Simulation summary

- rhenium rhodium cobalt silicide (ReRhCoSi) (F$\bar{4}$3m, no. 216), same cell size and shape as MnRhCoSi: PBEsol+SOC magnetization M 0.30 μB/atom
- Ti-Co-Ag compound Ti$_8$Co$_3$Ag (P4/mmm, no. 123): DFT (r2SCAN) magnetization M 0.14 μB/atom
- GaSnSbSe$_5$ (C2/m, no. 12): r2SCAN+rVV10 magnetization M 0.00 μB/atom
- Hf$_3$Cr$_2$C$_2$N$_3$ (R3m, no. 160): DFT (PBEsol) magnetization M 0.41 μB/atom
- Zr-Ti-Mn compound ZrTiMn$_{11}$ (Cm, no. 8): DFT (r2SCAN) magnetization M 0.00 μB/atom
- SrTiO3 (R-3): r2SCAN+U+rVV10 magnetization M 0.00 μB/atom
- AgCd3Hf3F20 (P63/m): DFT (r2SCAN) magnetization M 0.00 μB/atom
- Sc-Cu-Zn compound Sc$_8$Cu$_2$Zn (C2/m, no. 12): DFT (r2SCAN) magnetization M 0.13 μB/atom
- RbRhUS3 (Cmcm): DFT (r2SCAN) magnetization M 0.00 μB/atom
- calcium copper vanadium oxide (CaCu$_2$V$_2$O$_8$) (P$\bar{1}$, no. 2): r2SCAN+U magnetization M 0.00 μB/atom
- Tb$_2$(CN$_2$)NBr (Cmmm, no. 65): DFT (r2SCAN) (remark: 4f moments left out) magnetization M 0.00 μB/atom
- Gd-Pd compound GdPd$_3$ (Pm$\bar{3}$m, no. 221): HSE06+D3 magnetization M 1.77 μB/atom; vs lab value: saturation moment per atom 1.75 μB (cubic AuCu3 type, 1.8 K, isothermal magnetisation)
- BaLa5Ir3 (P-6m2): DFT (r2SCAN) magnetization M 0.00 μB/atom
- potassium actinium plutonium selenide (K$_3$Ac$_3$PuSe$_8$) (R$\bar{3}$m, no. 166): r2SCAN+rVV10 magnetization M 0.00 μB/atom
- MnRuP (P21/c): DFT (r2SCAN) magnetization M 0.00 μB/atom
- Fe2Ni6Ge (C2/m): DFT (r2SCAN) magnetization M 1.06 μB/atom